First-principles data

Crystal & Space group & System & measured & Method & Remark & Result \\
\hline
PdAgAu4 & C2/m & - & - & DFT-r2SCAN & elastically unstable & stiffness matrix element C$_{46}$ 31.4 GPa \\
trigonal Cs$_{6}$Te$_{2}$SeS & P3, no. 143 & - & - & DD-RSH-CAM & - & calculated E$_{gap}$ 3.79 eV \\
non-crystalline Al$_{25.3}$Ta$_{8.7}$Si$_{2.2}$O$_{63.9}$ & - & - & - & a learned potential & - & dens. 4.382 g/cc; atomic density 79.160 atoms/nm³; ⟨CN_cation⟩ 4.715 \\
tetragonal HoCuSb$_{2}$ (holmium copper antimonide) & P4/nmm, no. 129 & - & - & DFT-r2SCAN & - & formation enthalpy -0.68 eV per atom \\
BaSrCuTe3 & Cmcm & - & - & r²SCAN+rVV10 & - & number of electrons in occupied 5p states per Te atom 5.1; tellurium 5p band centre (filled states only, Fermi level at zero) -1.80 eV \\
Sc12Pt6Bi & Im-3 & - & - & DFT-r2SCAN & - & wavelength of the reflectance dip 550 nm; reflectance at the dip 48 % \\
orthorhombic SRO & Cmcm, no. 63 & - & SrRuO3 (Pnma): ordered moment = 1.4 μB (for Ru, neutron powder diffraction); SrRuO3 (orthorhombic, Pnma): saturation magnetisation = 0.25 T (0 K) & DFT-r2SCAN & - & largest site-resolved magnetic moment 1.02 μ_B; magnetization 0.00 T; E(lowest non-FM order) − E(FM) -128 meV per magnetic atom \\
monoclinic KCrSnO$_{4}$ (potassium chromium tin oxide) & Pm, no. 6 & - & - & r²SCAN+U & - & EFG V$_{zz}$ (K) -4.36 ×10²¹ V/m²; K-site field-gradient asymmetry parameter 0.50; unsigned quadrupole coupling constant (QCC) of K 6.36 MHz; highest NQR transition frequency for K 3.31 MHz; EFG V$_{zz}$ (Cr) 1.68 ×10²¹ V/m²; Cr-site field-gradient asymmetry parameter 0.21 \\
Zr5Ge3 on Si(110) & - & - & - & DFT-r2SCAN & - & interface energy 0.36 J/m2 \\
monoclinic RbNaCdO$_{2}$ (rubidium sodium cadmium oxide) & C2/m, no. 12 & - & - & DFT-r2SCAN & - & net spin moment 0.00 μB/atom \\
tetragonal K-Mn-Bi compound KMnBi & P4/nmm, no. 129 & - & - & r²SCAN+rVV10 & - & V/N 30.6 Å^3/atom \\
orthorhombic Ta-Cu compound TaCu & Pmmn, no. 59 & - & - & DFT-r2SCAN & - & EFG V$_{zz}$ (Ta) 10.5 ×10²¹ V/m²; Ta-site field-gradient asymmetry parameter 0.84; unsigned quadrupole coupling constant (QCC) of Ta 803 MHz; highest NQR transition frequency for Ta 159 MHz; EFG V$_{zz}$ (Cu) -2.34 ×10²¹ V/m²; Cu-site field-gradient asymmetry parameter 0.53 \\
monoclinic ZnGa$_{2}$Te$_{2}$Se$_{2}$ & C2, no. 5 & - & - & r²SCAN and r²SCAN+rVV10 & - & high-frequency dielectric constant 8.01; lattice contribution to the permittivity ε$_{latt}$ 2.89; real part of the refractive index 2.83; double refraction 0.073; optical reflectivity at photon energies below E$_{g}$ 0.228; electronic contribution to the polarizability 31.6 Å³ per formula unit \\
monoclinic C$_{11}$H$_{14}$BCoF$_{4}$ & Cc, no. 9 & - & - & r²SCAN with spin–orbit coupling & - & r2SCAN gap with SOC 2.73 eV \\
CuSnAsS4 & Imma & 119Sn Mössbauer spectrum & - & DFT-r2SCAN & - & Sn isomer shift relative to CaSnO$_{3}$ or SnO$_{2}$ 1.31 mm/s; quadrupolar splitting for Sn 0.30 mm/s; EFG V$_{zz}$ (Sn) -3.57 ×10²¹ V/m²; Sn-site field-gradient asymmetry parameter 0.28 \\
tetragonal Y-Ni-Pt-Cu compound Y$_{2}$Ni$_{2}$Pt$_{5}$Cu & P4/mbm, no. 127 & - & - & DFT-r2SCAN & - & formation enthalpy -0.75 eV per atom \\
bcc Ta(110)/orthorhombic BaCu$_{2}$Se$_{2}$(100) junction & - & - & - & r²SCAN+rVV10 & - & d$_{min}$ (film–substrate) 2.53 Å; interface dipole Δ 0.0963 eV \\
Mo4IrRhCo2 & P4/mmm & 1 + 1 superlattice & - & N12 & - & density of states within about 0.4 eV of the Fermi energy 0.728 states/eV per atom \\
rhombohedral SrLaAsSe & R3m, no. 160 & arsenic antisite on the selenium site & - & DFT-HSE06 & - & acceptor ionization energy (0/-) 0.03 eV; (0/-) level's depth below the conduction band minimum 1.33 eV \\
tetragonal In$_{2}$TeSe$_{4}$ & I4/m, no. 87 & vacancy on the indium sublattice, in the growth limit that most favours this defect & - & r²SCAN+rVV10 with HSE06 band edges & - & ΔE$_{f}$(q = +3) with the Fermi energy at the VBM 2.34 eV; ΔE$_{f}$(q = +2) with the Fermi energy at the VBM 2.13 eV; ΔE$_{f}$(q = +1) with the Fermi energy at the VBM 2.07 eV; ΔE$_{f}$(q = 0) with the Fermi energy at the VBM 2.23 eV; ΔE$_{f}$(q = -1) with the Fermi energy at the VBM 2.66 eV \\
orthorhombic magnesium tin nitride & - & - & - & DFT-r2SCAN & - & spontaneous electric polarisation (P$_{s}$) 112 μC/cm²; ferroelectric switching barrier (upper bound) 77.2 meV per atom; potential-well depth of the polar phase (upper limit) 68.1 meV per atom; upper limit of the intrinsic coercive field 24.9 MV/cm; energy difference ΔE (non-polar reference minus polar structure) 68.1 meV per atom \\
triclinic MgFeSn$_{2}$O$_{6}$ (magnesium iron tin oxide) & P1, no. 1 & - & - & r²SCAN+U & - & first-order pressure coefficient of the electronic gap 9.3 meV/GPa; calculated band gap volume deformation potential -1.48 eV; calculated a$_{V}$ (lowest direct gap) -1.62 eV; log-log slope of magnetic moment versus volume 0.00; bulk modulus of elasticity 158 GPa \\
tetragonal Ag$_{2}$GaBSe$_{4}$ & I$\bar{4}$, no. 82 & - & - & PET-OMAD-S (machine-learned potential) & - & Hill shear modulus 17.22 GPa; Hill-averaged Young's modulus 47.59 GPa; elastic stiffness coefficient c$_{11}$ 91.77 GPa; elastic stiffness coefficient c$_{12}$ 59.77 GPa; elastic stiffness coefficient c$_{13}$ 57.48 GPa; elastic stiffness coefficient c$_{33}$ 75.52 GPa \\
6H-SiC(000$\bar{1}$) covered by Mo & - & - & - & DFT-r2SCAN & - & interface energy 1.78 J/m2 \\
monoclinic RbZrS$_{2}$F & P2$_{1}$/m, no. 11 & - & - & r²SCAN+rVV10 & - & maximum phonon wavenumber 565 cm⁻¹; frequency of the uppermost LO branch as q → 0 564 cm⁻¹; first moment of the normalized phonon density of states 197 cm⁻¹; Θ$_{D}$ from the first moment of the phonon DOS 378 K; maximum phonon gap 131 cm⁻¹; zero-point vibrational energy (ZPVE) 36.7 meV per atom \\
MgPtP & Pmc21 & - & - & DFT-r2SCAN & - & density of states at the Fermi level with spin-orbit coupling 0.17 per eV per atom; cohesive energy with SOC 4.19 eV per atom \\
Sc2GaVO6 & R3 & - & - & r²SCAN+U & - & electron mass m* in the basal (ab) plane 33 m_0; electron effective mass along c 12 m_0 \\
triclinic Pt$_{4}$S$_{3}$Se$_{3}$Te$_{2}$ & P1, no. 1 & vanadium substitutional on platinum (next to 5 S and 1 Se), 1 in every 8 substituted & - & HSE06+D3(BJ) & doubtful: it includes the strain energy of another functional's geometry & substitutional energy -1.83 eV \\
Ca2AlO3Br & P4/nmm & - & - & r²SCAN+rVV10 & - & V/N 14.5 Å^3/atom \\
CsNpSn2Br8 & P-1 & - & - & r²SCAN+rVV10 & - & local magnetic moment on Np 3.74 μ_B \\
γ-dicalcium silicate & Pnma, no. 62 & - & refractive index = 1.654 (powder, at 589 nm, greatest principal value, petrographic microscope), size of the birefringence = 0.012 (γ) & HSE06, on the structure from r²SCAN+U, of the electrons alone, at long wavelengths & - & refractive index n (HSE06) 1.648; birefringence Δn calculated with HSE06 0.021 \\
hexagonal yttrium heptatantalate & P$\bar{6}$c2, no. 188 & neutral vacancy on the tantalum sublattice, 12l site at (0.03, 0.33, 0.16), under Ta-rich conditions & - & DFT-r2SCAN & - & unrelaxed formation energy E$_{f}$ 20.50 eV; change in total magnetization 1 μ_B \\